{"compound": "Rb2ZnSb2Te5", "space_group": "Pnnm", "method": "HSEsol", "calculated smallest direct band-gap energy Eg,dir [eV]": 1.14, "mass per unit volume [g/cm³]": 5.17, "E_compound − E_competing phases [meV/atom]": 13}
{"compound": "wurtzite InAs", "space_group": "P63mc", "method": "HSE06+D3", "calculated smallest direct band-gap energy Eg,dir [eV]": 0.65, "calculated electronic band gap Eg with SOC included [eV]": 0.52, "mass per unit volume [g/cm³]": 5.76, "E_compound − E_competing phases [meV/atom]": 9, "lab value": "InAs (sphalerite, F-43m): density = 5.66 g/cm³; InAs (wurtzite, P63mc): band gap = 0.44 eV (nanostructure, 300 K, polarized photocurrent spectroscopy), band gap = 0.48 eV (nanostructure, 10 K, polarized photocurrent spectroscopy)"}
{"compound": "Cs2KPb3Po(CO3)2F3", "space_group": "P3m1", "method": "HSE06", "calculated smallest direct band-gap energy Eg,dir [eV]": 1.65}
{"compound": "C7H10ClN3O3S", "space_group": "P-1", "method": "HSE06", "calculated smallest direct band-gap energy Eg,dir [eV]": 4.89, "calculated electronic band gap Eg with SOC included [eV]": 4.75}
{"compound": "GeSe2S", "space_group": "P2_1/c", "method": "HSE06", "calculated smallest direct band-gap energy Eg,dir [eV]": 2.64}
{"compound": "Cs2CaCrBr6", "space_group": "C2/m", "method": "HSE06", "calculated smallest direct band-gap energy Eg,dir [eV]": 2.96}
{"compound": "Rb2Pb2AsP", "space_group": "P3m1", "method": "HSE06", "calculated smallest direct band-gap energy Eg,dir [eV]": 0.93, "calculated electronic band gap Eg with SOC included [eV]": 0.56, "calculated minimum direct band gap with spin-orbit coupling [eV]": 0.63}
{"compound": "copper phosphate", "space_group": "P2_1/c", "method": "HSE06", "calculated smallest direct band-gap energy Eg,dir [eV]": 3.91}
{"compound": "Cs2TiTeS2", "space_group": "Cmcm", "method": "HSE06", "calculated smallest direct band-gap energy Eg,dir [eV]": 1.83, "calculated electronic band gap Eg with SOC included [eV]": 1.77, "calculated minimum direct band gap with spin-orbit coupling [eV]": 1.79}
{"compound": "1T-vanadium disulfide", "method": "HSE06", "calculated smallest direct band-gap energy Eg,dir [eV]": 0.83}
{"compound": "Sr5MnO6", "space_group": "Pca2_1", "method": "HSE06", "calculated smallest direct band-gap energy Eg,dir [eV]": 3.23}
{"compound": "Sm2DyYN4", "space_group": "P2/m", "method": "HSE06", "remark": "4f levels left out", "calculated smallest direct band-gap energy Eg,dir [eV]": 0.78}